* NaV2O4 (space group C2/c, No. 15): r2SCAN+rVV10 cohesive energy E_coh 5.75 eV/atom
* C14H14N4O6 (space group P-1), at 6 GPa: GW (G0W0 from PBE) computed minimum direct energy gap 4.231 eV
* Ti3Ir2Ga3 (space group P-62m, No. 189): HSE06 hybrid DFT volume 16 Å^3/atom
* alpha-lithium metaaluminate: r2SCAN meta-GGA rms atomic displacement of lithium per Cartesian direction at 298 K 0.105 Å, rms atomic displacement of aluminum per Cartesian direction at 298 K 0.056 Å, rms atomic displacement of oxygen per Cartesian direction at 298 K 0.061 Å
* YInSe3 (space group P21/m, No. 11): HSE06 hybrid DFT computed minimum direct band gap 2.01 eV, computed band gap including spin-orbit coupling 1.97 eV
* AgCuGa2S2Te2 (space group C2, No. 5), using the AgCuIn2S2Te2 cell parameters: DFT (PBEsol) frequency of the lowest Γ-point optical mode (negative values denote imaginary frequencies) 42.99 cm^-1
* Mn2TeS6 (space group C2/m, No. 12), calculated at 600 K: r2SCAN+rVV10 median group velocity of heat-carrying phonons along the direction of highest thermal conductivity 2.6 km s⁻¹, median heat-carrier lifetime in the most thermally conductive direction 4.6 ps
* La8Rh13C6 (space group P1): PET-OMat, harmonic, on a structure that the potential relaxed and DFT didn't wavenumber of the lowest-lying q = 0 optical phonon computed with an ML potential (negative for an unstable mode) 34 cm^-1, maximum phonon frequency at Γ from a machine-learned interatomic potential (no NAC) 1375 cm^-1, lowest cell-doubling zone-boundary phonon frequency (MLIP, imaginary modes shown as negative) 18 cm^-1, most negative phonon frequency (MLIP, 0 if no imaginary modes) 0 cm^-1, upper limit of the phonon spectrum predicted by an ML potential 1379 cm^-1, average phonon frequency from a machine-learning interatomic potential 211 cm^-1
* Ge7Si6C3 (space group R3m, No. 160), at 12 GPa: r2SCAN meta-GGA DOS within ~0.4 eV of E_F 0.118 states/eV per atom
* La2Zr2O7 (lanthanum zirconium oxide) (space group Fd-3m, No. 227): rev-vdW-DF2 compression modulus 163 GPa [measured: bulk modulus 168 GPa (powder, synchrotron XRD in a diamond anvil cell)]
* Ti3Ni3GeSi2 (space group P-62m), (10-10) surface, 10.5 Å film: HSE06 hybrid DFT (remark: doubtful: it includes the strain energy of another functional's geometry) γ_surf 2.8 J m-2
* Li2BaTcCl8 (space group P-1, No. 2): r2SCAN+rVV10 highest spin moment in any atom-centred sphere 2.02 μ_B
* PbHfS3 (space group Pnma, No. 62): r2SCAN+rVV10 formation energy -1.4 eV/atom
* BiGa2Al(BO3)4 (space group C2, No. 5), calculated at 600 K: r2SCAN meta-GGA cubic anharmonic force as a percentage of the harmonic force at classical thermal displacements 17, percentage contribution of four-phonon processes to the scattering of heat-carrying phonons 11, Wigner coherence term as a percentage of total κ_L 24
* CsRbCu2ZrSe4 (space group P2, No. 3): r2SCAN+rVV10 nearest-neighbour bond length d(Cu–Se) 2.50 Å, nearest-neighbour bond length d(Zr–Se) 2.53 Å, nearest-neighbour bond length d(Cs–Se) 3.59 Å, nearest-neighbour bond length d(Rb–Se) 3.60 Å
* Ga4TeSeS2 (space group Pm), sheet, 1 layer: r2SCAN+D3(BJ)-ATM cleavage energy E_cl 0.2 J m-2